{"formula": "GaSb2O6", "sg": "P42/mnm", "xc": "HSE", "calculated E_gap [eV]": 0.0}
{"formula": "cubic ZrO2", "sg": "Fm-3m", "xc": "r2SCAN+rVV10", "calculated E_gap [eV]": 3.9, "experiment": "band gap = 5.8 eV (cubic fluorite, indirect)"}
{"formula": "sodium metagallate (NaGaO2)", "sg": "I-42d", "xc": "DFT-LDA", "calculated E_gap [eV]": 2.8}
{"formula": "SrSnS2(100) surface", "sg": "P21/m", "case": "12.6 Å film", "xc": "HISS", "calculated E_gap [eV]": 1.9}
{"formula": "HfMoS3Te", "sg": "P3m1", "case": "+0.8% biaxial strain in the (0001) plane", "xc": "DFT-LDA", "calculated E_gap [eV]": 0.0}
{"formula": "ordered Ga0.75Al0.25N", "sg": "Amm2", "case": "+3% uniaxial strain along [001]", "xc": "DFT-LDA", "calculated E_gap [eV]": 2.2, "experiment": "Ga0.75Al0.25N (alloy, P63mc): band gap = 3.95 eV (film, 106 nm, 300 K, spectroscopic ellipsometry)"}
{"formula": "Pd2Ga3", "sg": "P-3m1", "xc": "r2SCAN+D3(BJ)", "calculated E_gap [eV]": 0.0}
{"formula": "FePdPt2", "sg": "P4/mmm", "case": "+1.5% uniaxial strain along [110], other dimensions held", "xc": "DFT-LDA", "calculated E_gap [eV]": 0.0}
{"formula": "TaNi", "sg": "Pmma", "xc": "DFT-LDA", "calculated E_gap [eV]": 0.0}
{"formula": "C14H14N4O6", "sg": "P-1", "case": "+2.4% uniaxial strain along [010]", "xc": "HSE06+D3", "calculated E_gap [eV]": 3.5}
{"formula": "SrMnPF", "sg": "P4/nmm", "xc": "GW (G0W0@r2SCAN)", "calculated E_gap [eV]": 1.7}
{"formula": "orthorhombic lithium indium disulfide", "xc": "GW (G0W0@r2SCAN)", "calculated E_gap [eV]": 3.8, "experiment": "band gap = 3.57 eV (orthorhombic)"}
{"formula": "Cu2ZnIn2SeS4", "sg": "Cm", "xc": "SG4", "calculated E_gap [eV]": 0.0}
{"formula": "La2BiTe", "sg": "I41/amd", "case": "(101) surface, 11.6 Å film", "xc": "HSE", "calculated E_gap [eV]": 0.0}
{"formula": "CaSn3O(PO4)3", "sg": "P21/m", "xc": "HSE", "calculated E_gap [eV]": 0.0}
{"formula": "CuPtCl5", "sg": "C2/c", "xc": "HSE", "calculated E_gap [eV]": 0.0}
{"formula": "ordered NaI0.5Cl0.5", "sg": "R-3m", "xc": "HSE", "calculated E_gap [eV]": 4.3}
{"formula": "3R-MoSe2", "sg": "R3m", "case": "-2.4% uniaxial strain along [0001]", "xc": "r2SCAN0", "calculated E_gap [eV]": 2.0, "experiment": "MoSe2 (R3m): optical gap = 1.54 eV (nanostructure, 1 layer, photoluminescence)"}
{"formula": "K2Na2OsO6", "sg": "C2/m", "xc": "HSE", "calculated E_gap [eV]": 2.5}
{"formula": "Li2AcPuSe4", "sg": "P2/m", "xc": "HSE", "calculated E_gap [eV]": 2.2}
{"formula": "PbGeO4", "sg": "I41md", "xc": "PBE0", "calculated E_gap [eV]": 2.1}
{"formula": "magnesium monosulfide (MgS)", "sg": "P42/mmc", "xc": "DD-RSH-CAM", "calculated E_gap [eV]": 2.9}
{"formula": "Y2MgAg5", "sg": "I4/mmm", "xc": "r²SCAN", "calculated E_gap [eV]": 0.0}
{"formula": "rhombohedral BiFeO3", "sg": "R3c", "xc": "HSE", "calculated E_gap [eV]": 3.3}
{"formula": "chalcopyrite silver aluminium diselenide", "xc": "HSE", "calculated E_gap [eV]": 2.3, "experiment": "band gap = 2.55 eV"}
{"formula": "NiPdAl", "sg": "P4/mbm", "case": "1 + 1 superlattice", "xc": "HSE12s", "calculated E_gap [eV]": 0.0}
{"formula": "MgBe12C5N2", "sg": "R-3m", "xc": "an optimally tuned hybrid", "calculated E_gap [eV]": 2.5}
{"formula": "CaFeOSe", "sg": "Cmc21", "xc": "HSE", "calculated E_gap [eV]": 3.0, "experiment": "band gap = 2.11 eV (polar orthorhombic layered polymorph (Cmc21), powder, diffuse reflectance UV-visible spectroscopy)"}
{"formula": "AuCuCoSn", "sg": "Pmmm", "xc": "DFT-LDA", "calculated E_gap [eV]": 0.0}
{"formula": "BaZnOS", "sg": "P3m1", "xc": "HSE", "calculated E_gap [eV]": 3.5, "experiment": "BaZnOS (orthorhombic): band gap = 3.9 eV"}
{"formula": "Y3Sc3CoIn2", "sg": "P-62m", "xc": "r²SCAN", "calculated E_gap [eV]": 0.0}
{"formula": "SrTe", "sg": "I-43m", "xc": "HSE", "calculated E_gap [eV]": 1.5, "experiment": "SrTe (Fm-3m): smallest direct gap = 3.6 eV (optical spectroscopy)"}